{"compound": "ordered Cs0.5Rb1.5PdC2", "space_group": "Cm", "method": "PET-OMAD-S (machine-learned potential)", "linear CTE α_avg (300 K) [ppm/°C]": 24.51, "Grüneisen γ(300 K)": 1.356, "Cp (300 K) [J/(mol K)]": 109.20, "S(298.15 K) [J/(mol K)]": 185.55}
{"compound": "alpha-calcium (Ca)", "method": "DFT (PBEsol)", "linear CTE α_avg (300 K) [ppm/°C]": 20.24, "Grüneisen γ(300 K)": 1.064, "Cp (300 K) [J/(mol K)]": 25.61, "S(298.15 K) [J/(mol K)]": 42.20, "experiment": "linear thermal expansion coefficient = 22 10⁻⁶/K (α (A1), 273 to 373 K), Grüneisen parameter = 1.16 (from cV/beta extrapolated to 0 K), heat capacity = 25.9 J/(mol K) (298.15 K, evaluated compilation), standard entropy = 41.63 J/(mol K) (α, 298 K)"}
{"compound": "CaO (calcium oxide)", "method": "PET-OMAD-S (machine-learned potential)", "linear CTE α_avg (300 K) [ppm/°C]": 12.01, "Grüneisen γ(300 K)": 1.525, "Cp (300 K) [J/(mol K)]": 43.10, "S(298.15 K) [J/(mol K)]": 41.24, "experiment": "linear thermal expansion coefficient = 13.1 10⁻⁶/K (NaCl type, 273 to 573 K), Grüneisen parameter = 1.31, heat capacity = 42.8 J/(mol K) (lime, 298 K), standard entropy = 40 J/(mol K) (298.15 K)"}
{"compound": "NaH", "space_group": "Fm-3m", "method": "DFT (PBE)", "remark": "doubtful", "linear CTE α_avg (300 K) [ppm/°C]": 37.47, "Grüneisen γ(300 K)": 1.288, "Cp (300 K) [J/(mol K)]": 36.14, "S(298.15 K) [J/(mol K)]": 38.96, "experiment": "linear thermal expansion coefficient = 64 10⁻⁶/K (300 to 673 K), heat capacity = 36.4 J/(mol K) (298.15 K, evaluated compilation), standard entropy = 40 J/(mol K) (cubic, 298 K)"}
{"compound": "ZrOs", "space_group": "Pm-3m", "method": "DFT (PBEsol)", "linear CTE α_avg (300 K) [ppm/°C]": 5.631, "Grüneisen γ(300 K)": 1.678, "Cp (300 K) [J/(mol K)]": 47.80, "S(298.15 K) [J/(mol K)]": 65.38}
{"compound": "Pd (palladium)", "system": "under 2 GPa pressure", "method": "PET-OMAD-S (machine-learned potential)", "linear CTE α_avg (300 K) [ppm/°C]": 11.06, "Grüneisen γ(300 K)": 2.598, "Cp (300 K) [J/(mol K)]": 24.38, "S(298.15 K) [J/(mol K)]": 34.98, "experiment": "Pd (Fm-3m) at ambient pressure: linear thermal expansion coefficient = 11.8 10⁻⁶/K (296 K, annealed), standard entropy = 37.6 J/(mol K) (298 K); Pd (fcc, Fm-3m) at ambient pressure: Grüneisen parameter = 2.23 (298 K, from expansion, compressibility and heat capacity), heat capacity = 26 J/(mol K) (298 K)"}
{"compound": "B2 ScRu", "method": "PET-OMAD-S (machine-learned potential)", "linear CTE α_avg (300 K) [ppm/°C]": 8.966, "Grüneisen γ(300 K)": 1.550, "Cp (300 K) [J/(mol K)]": 47.28, "S(298.15 K) [J/(mol K)]": 62.30}
{"compound": "Mg4Ag4BiSb3", "space_group": "P-43m", "method": "DFT (PBEsol)", "linear CTE α_avg (300 K) [ppm/°C]": 16.36, "Grüneisen γ(300 K)": 1.839, "Cp (300 K) [J/(mol K)]": 298.1, "S(298.15 K) [J/(mol K)]": 484.9}
{"compound": "zinc-blende GaSb", "space_group": "F-43m", "system": "at 2 GPa", "method": "PET-OMAD-S (machine-learned potential)", "linear CTE α_avg (300 K) [ppm/°C]": 4.172, "Grüneisen γ(300 K)": 0.502, "Cp (300 K) [J/(mol K)]": 47.54, "S(298.15 K) [J/(mol K)]": 77.74, "experiment": "GaSb (F-43m) at ambient pressure: Grüneisen parameter = 0.75 (high-temperature value, thermal expansion), heat capacity = 11.6 cal/(mol K) (298 K, calorimetry), standard entropy = 18.18 cal/(mol K) (298.15 K); GaSb (cubic, F-43m) at ambient pressure: linear thermal expansion coefficient = 6.1 10⁻⁶/K (single crystal, 300 K)"}
{"compound": "ordered Ta0.75Nb0.25P", "space_group": "C2", "method": "PET-OMAD-S (machine-learned potential)", "linear CTE α_avg (300 K) [ppm/°C]": 6.117, "Grüneisen γ(300 K)": 1.529, "Cp (300 K) [J/(mol K)]": 43.66, "S(298.15 K) [J/(mol K)]": 49.16}
{"compound": "ZnTe (zinc telluride)", "system": "under 3 GPa pressure", "method": "PET-OMAD-S (machine-learned potential)", "linear CTE α_avg (300 K) [ppm/°C]": 5.014, "Grüneisen γ(300 K)": 0.637, "Cp (300 K) [J/(mol K)]": 47.84, "S(298.15 K) [J/(mol K)]": 79.90, "experiment": "ZnTe (F-43m) at ambient pressure: linear thermal expansion coefficient = 8.33 10⁻⁶/K (298 K); ZnTe (cubic, F-43m) at ambient pressure: heat capacity = 51 J/(mol K) (300 K); ZnTe (zincblende, F-43m) at ambient pressure: Grüneisen parameter = 0.07 (low-temperature limit, from thermal expansion), standard entropy = 18.68 cal/(mol K) (298 K)"}
{"compound": "B1 lithium chloride (LiCl)", "method": "DFT (PBEsol)", "linear CTE α_avg (300 K) [ppm/°C]": 40.94, "Grüneisen γ(300 K)": 1.855, "Cp (300 K) [J/(mol K)]": 48.98, "S(298.15 K) [J/(mol K)]": 57.30, "experiment": "linear thermal expansion coefficient = 43.8 10⁻⁶/K (300 K), Grüneisen parameter = 1.639 (rock salt, 300 K), heat capacity = 47.99 J/(mol K) (298 K), standard entropy = 59.33 J/(mol K) (298.15 K)"}
{"compound": "ZnSe (zinc selenide)", "method": "DFT (PBE)", "linear CTE α_avg (300 K) [ppm/°C]": 8.620, "Grüneisen γ(300 K)": 0.882, "Cp (300 K) [J/(mol K)]": 47.88, "S(298.15 K) [J/(mol K)]": 74.40, "experiment": "linear thermal expansion coefficient = 7.1 10⁻⁶/K (300 K), Grüneisen parameter = 0 (zincblende, low-temperature limit, from thermal expansion), heat capacity = 49 J/(mol K) (300 K), standard entropy = 68.1 J/(mol K) (α, 298.15 K, Knudsen effusion)"}
{"compound": "CsCl-type ruthenium aluminide (RuAl)", "method": "DFT (PBEsol)", "linear CTE α_avg (300 K) [ppm/°C]": 7.910, "Grüneisen γ(300 K)": 1.837, "Cp (300 K) [J/(mol K)]": 45.88, "S(298.15 K) [J/(mol K)]": 50.60}
{"compound": "TiAl3 (titanium trialuminide)", "space_group": "Fmmm", "method": "PET-OMAD-S (machine-learned potential)", "linear CTE α_avg (300 K) [ppm/°C]": 12.77, "Grüneisen γ(300 K)": 1.637, "Cp (300 K) [J/(mol K)]": 89.76, "S(298.15 K) [J/(mol K)]": 91.16, "experiment": "TiAl3 (I4/mmm): linear thermal expansion coefficient = 14 10⁻⁶/K; TiAl3 (γ, I4/mmm): standard entropy = 94.6 J/(mol K) (298 K); TiAl3 (I4/mmm): heat capacity = 98.38 J/(mol K) (298 K)"}
{"compound": "rock-salt indium nitride (InN)", "space_group": "Fm-3m", "method": "DFT (PBEsol)", "linear CTE α_avg (300 K) [ppm/°C]": 11.25, "Grüneisen γ(300 K)": 2.149, "Cp (300 K) [J/(mol K)]": 43.46, "S(298.15 K) [J/(mol K)]": 48.22, "experiment": "InN (P63mc): standard entropy = 10.4 cal/(mol K) (298.15 K); InN (wurtzite, P63mc): linear thermal expansion coefficient = 3.8 10⁻⁶/K (298 K), heat capacity = 41.87 J/(mol K) (300 K)"}
{"compound": "ordered InSb0.5P0.5", "space_group": "P-4m2", "method": "DFT (PBEsol)", "linear CTE α_avg (300 K) [ppm/°C]": 5.177, "Grüneisen γ(300 K)": 0.620, "Cp (300 K) [J/(mol K)]": 47.20, "S(298.15 K) [J/(mol K)]": 77.32}
{"compound": "Al (aluminum)", "system": "under 6 GPa pressure", "method": "PET-OMAD-S (machine-learned potential)", "linear CTE α_avg (300 K) [ppm/°C]": 14.48, "Grüneisen γ(300 K)": 1.980, "Cp (300 K) [J/(mol K)]": 22.74, "S(298.15 K) [J/(mol K)]": 23.64, "experiment": "Al (Fm-3m) at ambient pressure: linear thermal expansion coefficient = 23.6 10⁻⁶/K (wrought), Grüneisen parameter = 2.17 (293 K, from expansion), standard entropy = 28.3 J/(mol K) (298.15 K, evaluated compilation); Al (fcc, Fm-3m) at ambient pressure: heat capacity = 24 J/(mol K)"}
{"compound": "Al3GaAs4", "space_group": "P-43m", "method": "DFT (PBEsol)", "linear CTE α_avg (300 K) [ppm/°C]": 4.416, "Grüneisen γ(300 K)": 0.585, "Cp (300 K) [J/(mol K)]": 179.36, "S(298.15 K) [J/(mol K)]": 232.32}
{"compound": "MgSc", "space_group": "R-3m", "method": "DFT (PBEsol)", "linear CTE α_avg (300 K) [ppm/°C]": 14.04, "Grüneisen γ(300 K)": 1.242, "Cp (300 K) [J/(mol K)]": 48.98, "S(298.15 K) [J/(mol K)]": 64.50}
{"compound": "Cu3Au-type NbIr3", "method": "DFT (PBEsol)", "linear CTE α_avg (300 K) [ppm/°C]": 5.913, "Grüneisen γ(300 K)": 2.277, "Cp (300 K) [J/(mol K)]": 97.00, "S(298.15 K) [J/(mol K)]": 131.44}
{"compound": "B2 NiAl", "space_group": "Pm-3m", "system": "at 2.5 GPa", "method": "PET-OMAD-S (machine-learned potential)", "linear CTE α_avg (300 K) [ppm/°C]": 13.16, "Grüneisen γ(300 K)": 2.064, "Cp (300 K) [J/(mol K)]": 45.54, "S(298.15 K) [J/(mol K)]": 51.46, "experiment": "NiAl (CsCl type, Pm-3m) at ambient pressure: standard entropy = 12.93 cal/(mol K) (298 K); NiAl (Pm-3m) at ambient pressure: linear thermal expansion coefficient = 15.3 10⁻⁶/K (mean up to 1000 C), heat capacity = 45.9 J/(mol K) (300 K)"}
{"compound": "half-Heusler HfNiSn", "space_group": "F-43m", "method": "PET-OMAD-S (machine-learned potential)", "linear CTE α_avg (300 K) [ppm/°C]": 8.387, "Grüneisen γ(300 K)": 1.462, "Cp (300 K) [J/(mol K)]": 71.70, "S(298.15 K) [J/(mol K)]": 101.76}
{"compound": "rock-salt NaF", "space_group": "Fm-3m", "method": "DFT (PBEsol)", "linear CTE α_avg (300 K) [ppm/°C]": 32.01, "Grüneisen γ(300 K)": 1.565, "Cp (300 K) [J/(mol K)]": 47.28, "S(298.15 K) [J/(mol K)]": 51.58, "experiment": "linear thermal expansion coefficient = 36 10⁻⁶/K (NaCl type), Grüneisen parameter = 1.51 (298 K), heat capacity = 46.8 J/(mol K) (298 K), standard entropy = 51.2 J/(mol K) (cubic, 298 K)"}
{"compound": "ordered Zn0.5Hg0.5Te", "space_group": "P-4m2", "method": "PET-OMAD-S (machine-learned potential)", "linear CTE α_avg (300 K) [ppm/°C]": 6.491, "Grüneisen γ(300 K)": 0.671, "Cp (300 K) [J/(mol K)]": 48.78, "S(298.15 K) [J/(mol K)]": 95.72}
{"compound": "La4P3Se", "space_group": "Pm-3m", "method": "PET-OMAD-S (machine-learned potential)", "linear CTE α_avg (300 K) [ppm/°C]": 18.70, "Grüneisen γ(300 K)": 2.422, "Cp (300 K) [J/(mol K)]": 199.52, "S(298.15 K) [J/(mol K)]": 304.08}
{"compound": "CsCl-type cesium bromide (CsBr)", "method": "DFT (PBEsol)", "linear CTE α_avg (300 K) [ppm/°C]": 50.12, "Grüneisen γ(300 K)": 2.229, "Cp (300 K) [J/(mol K)]": 54.48, "S(298.15 K) [J/(mol K)]": 114.08, "experiment": "linear thermal expansion coefficient = 48 10⁻⁶/K (cubic, single crystal), Grüneisen parameter = 1.98, heat capacity = 52.2 J/(mol K) (298.15 K), standard entropy = 113.1 J/(mol K) (298.15 K, evaluated compilation)"}
{"compound": "rock-salt ScBi", "space_group": "Fm-3m", "method": "DFT (PBEsol)", "linear CTE α_avg (300 K) [ppm/°C]": 12.21, "Grüneisen γ(300 K)": 1.562, "Cp (300 K) [J/(mol K)]": 49.12, "S(298.15 K) [J/(mol K)]": 81.22}
{"compound": "Cu3AlRh2O6", "space_group": "C2/m", "method": "PET-OMAD-S (machine-learned potential)", "linear CTE α_avg (300 K) [ppm/°C]": 4.670, "Grüneisen γ(300 K)": 0.826, "Cp (300 K) [J/(mol K)]": 222.7, "S(298.15 K) [J/(mol K)]": 227.3}
{"compound": "B2 CoGa", "method": "DFT (PBEsol)", "linear CTE α_avg (300 K) [ppm/°C]": 11.59, "Grüneisen γ(300 K)": 2.079, "Cp (300 K) [J/(mol K)]": 47.98, "S(298.15 K) [J/(mol K)]": 57.92}
{"compound": "akimotoite (MgSiO3)", "space_group": "R-3", "method": "PET-OMAD-S (machine-learned potential)", "linear CTE α_avg (300 K) [ppm/°C]": 6.791, "basal-plane linear expansion coefficient α_⊥ at 300 K [ppm/°C]": 6.271, "linear thermal expansion coefficient parallel to the c axis at 300 K [ppm/°C]": 7.832, "Grüneisen γ(300 K)": 1.312, "Cp (300 K) [J/(mol K)]": 81.00, "S(298.15 K) [J/(mol K)]": 55.35, "experiment": "linear thermal expansion coefficient = 8.13 10⁻⁶/K (298 to 876 K, X-ray cell volumes), linear thermal expansion coefficient = 10 10⁻⁶/K (ilmenite, along c, 298 to 876 K), heat capacity = 77 J/(mol K) (300 K, smoothed fit to three published calorimetric data sets), standard entropy = 54.013 J/(mol K) (akimotoite, 298 K); MgSiO3 (orthorhombic): Grüneisen parameter = 0.926 (298 K, from measured expansion, bulk modulus and heat capacity)"}
{"compound": "ZnCd3Se4", "space_group": "P-43m", "method": "DFT (PBEsol)", "linear CTE α_avg (300 K) [ppm/°C]": 5.031, "Grüneisen γ(300 K)": 0.560, "Cp (300 K) [J/(mol K)]": 192.24, "S(298.15 K) [J/(mol K)]": 330.96}